Simulation summary

Compound & Space group & Case & Functional & Remark & Result & observed \\
\hline
PdAgAl2 & Fm-3m & - & r²SCAN & - & average QTAIM charge of Pd -1.94 e; average QTAIM charge of Ag -1.17 e; average QTAIM charge of Al 1.56 e & - \\
MnPd6Sb2 & #12 & - & r²SCAN & - & 3d-projected electron count per Mn site in the occupied bands 5.5; Mn 3d-band center vs. E_F (occupied states) -3.44 eV; 4d-projected electron count per Pd site in the occupied bands 9.4; Pd 4d-band center vs. E_F (occupied states) -3.13 eV; 5s-projected electron count per Sb site in the occupied bands 1.6; Sb 5s-band center vs. E_F (occupied states) -10.42 eV & - \\
C4H10BN3 & #14 & - & r2SCAN+rVV10 & - & formation energy from the elements -0.07 eV per atom & - \\
Lu2SSe2 & Immm & +1% uniaxial strain along [001] & AM05 & - & hole effective mass (harmonic mean over directions) 0.332 mₑ & - \\
Cs3Gd2Cl9 & #164 & - & r2SCAN+rVV10 & - & magnetic moment per atom 0.00 μB per atom & - \\
RbNd2CuS4 & #63 & - & r²SCAN & - & average Bader volume per Rb atom 26.5 Å^3; average Bader volume per Nd atom 19.2 Å^3; average Bader volume per Cu atom 14.1 Å^3; average Bader volume per S atom 30.9 Å^3 & - \\
NbV2Ir3 & P4/mmm & - & r²SCAN & - & magnetic moment on the vanadium atom 0.79 Bohr magnetons & - \\
SrMgS2 & P4/mmm & - & PET-OMAD-S (machine-learned potential) & - & compression modulus 60 GPa & - \\
PrFe4As12 & Im-3 & - & r²SCAN & 4f levels left out & calculated band gap 0.00 eV & band gap = 0 eV (filled skutterudite, a metal, no gap) \\
YTa(PO4)2(SO4) & #9 & - & r²SCAN & signs depend on the cell's orientation & electrooptic constant r51 -0.56 pm/V; electrooptic constant r31 -0.29 pm/V; electrooptic constant r53 -0.25 pm/V; electrooptic constant r62 -0.01 pm/V & - \\
LiAg3Br4 & #121 & - & r2SCAN+rVV10 & - & electric field gradient V_zz at Li 0.00 ×10²¹ V/m²; electric field gradient V_zz at Br -5.60 ×10²¹ V/m²; bromine electric field gradient (EFG) asymmetry parameter 0.00; Br quadrupolar coupling constant C_Q (absolute value) 41.8 MHz; highest ν_NQR(Br) 20.9 MHz & - \\
SrCaMgGa7 & #25 & 1 + 1 superlattice & PET-OMat-S (machine-learned potential) & - & average volume per atom 21.7 Å^3/atom & - \\
CoSeO3·H2O & P21/c & - & r2SCAN+U+rVV10 and HSE06 & - & static relative permittivity 6.1 & - \\
CuB2S4O16 & #2 & - & HSE06 & - & calculated band gap 4.45 eV & - \\
MgPd2Bi & #123 & - & r²SCAN & - & dip position in the reflection spectrum 740 nm; dip reflectivity R_dip 60 % & - \\
BaLaNiSbO6 & #8 & at 2 GPa & PET-OMat-S (machine-learned potential) & - & average volume per atom 13.3 Å^3/atom & - \\
CePd3In2 & #62 & - & r²SCAN & - & electronic DOS at the Fermi energy 0.44 per eV per atom & - \\
Na3LaAc2Te6 & #12 & - & r2SCAN+rVV10 & - & m_e* (DOS) 1.2 mₑ; electron effective density of states (Nc) at room temperature 3.3e+19 cm⁻³; E_CB2 − E_CB1 0.33 eV; effective mass of a hole (m*_h) 0.99 mₑ; hole density-of-states effective mass 2.5 mₑ; 300 K effective density of valence-band states N_V 9.9e+19 cm⁻³ & - \\
Cs2BiPaO6 & #225 & - & HSE06 & - & calculated minimum direct energy gap 2.41 eV; calculated E_gap with SO coupling 1.98 eV; calculated direct gap E_g,dir with spin-orbit coupling included 2.46 eV & - \\
Na2CaSbH & P4/mmm & - & r²SCAN & - & m_e* in the ab plane 0.48 mₑ; c-axis electron effective mass 0.44 mₑ & - \\
Sc2Co5InB2 & #127 & - & r²SCAN & - & ħω_p 1.46 eV; v_F,rms 1.73 ×10⁵ m/s; bulk resistivity × electron mean free path 43.7 ×10⁻¹⁶ Ω m²; lowest Drude plasma frequency 1.16 eV; plasma frequency along the direction where it is highest 1.92 eV; product of resistivity and electron mean free path along the most favourable axis 28.3 ×10⁻¹⁶ Ω m² & - \\
YRh3Ga2 & #191 & - & r²SCAN & - & product of resistivity and electron mean free path along the least favourable axis 28.6 ×10⁻¹⁶ Ω m² & - \\
BiMg2VO6(010) slab & #63 & 2 O termination above V, from the bulk band edges & HSE06 & - & E_vac − E_CBM 4.59 eV & - \\
LaAgHg & #187 & - & r²SCAN & - & 5d-projected electron count per Hg site in the occupied bands 9.9; Hg 5d-band center vs. E_F (occupied states) -7.71 eV & - \\
L12 TiPt3 & - & - & PBEsol & - & average volume per atom 14.8 Å^3/atom & volume = 14.80 Å³/atom (diffraction) \\
YScV2O8 & #119 & - & r²SCAN & - & K/μ 2.75; longitudinal sound velocity 7.41 km s⁻¹; S-wave velocity V_S 3.67 km s⁻¹; Debye-averaged speed of sound 4.12 km s⁻¹; Θ_D 528 K; minimum lattice thermal conductivity κ_min 1.5 W m-1 K-1 & - \\
La7Fe2Zn & #127 & - & r²SCAN & - & average iron spin moment with its induced spin polarisation included 1.48 Bohr magnetons & - \\
CaScSn6 & #123 & - & r²SCAN & - & orbital-resolved DOS at E_F for Ca 3d (eV⁻¹ per Ca atom) 0.19; orbital-resolved DOS at E_F for Sc 3d (eV⁻¹ per Sc atom) 0.74; orbital-resolved DOS at E_F for Sn 5s (eV⁻¹ per Sn atom) 0.064; orbital-resolved DOS at E_F for Sn 5p (eV⁻¹ per Sn atom) 0.29 & - \\
ZrNi2Si2 & #129 & - & r²SCAN & - & formation energy from the elements -0.83 eV per atom & - \\
In2MoO4(TeO3)2 & #14 & Pr atom occupying an In lattice site, site 4e at 0.03 0.21 0.19 & DD-RSH-CAM & 4f levels left out & (+2/0) CTL above the VBM 1.82 eV; (+2/0) CTL below the CBM 2.97 eV & - \\
Ba2ScO3F & #107 & Zr atom occupying a Sc lattice site, in the growth that favours it most & r2SCAN with HSE06 band edges & further charges may be stable & E_f(q = +1, E_F = E_VBM) -3.62 eV & - \\
Pt4Sb & #74 & - & r²SCAN & - & interband contribution to ε_2 at 0.5 eV 65; interband contribution to ε_2 at 0.75 eV 55; interband contribution to ε_2 at 1 eV 44; interband contribution to ε_2 at 1.25 eV 35; interband contribution to ε_2 at 1.5 eV 37; interband contribution to ε_2 at 2 eV 31 & - \\